DFT results

Compound	Space group	System	Method	Sommerfeld coefficient [mJ/(mol K²)]	measured
CCuNb₂S₂	P3m1, trigonal	7.5 GPa	PBEsol+DMFT	3.954	-
MoP	I41md	-	PBEsol+DMFT	3.478	MoP (P-6m2): Sommerfeld coefficient = 2.38 mJ/(mol K²) (from the heat capacity, on a single crystal)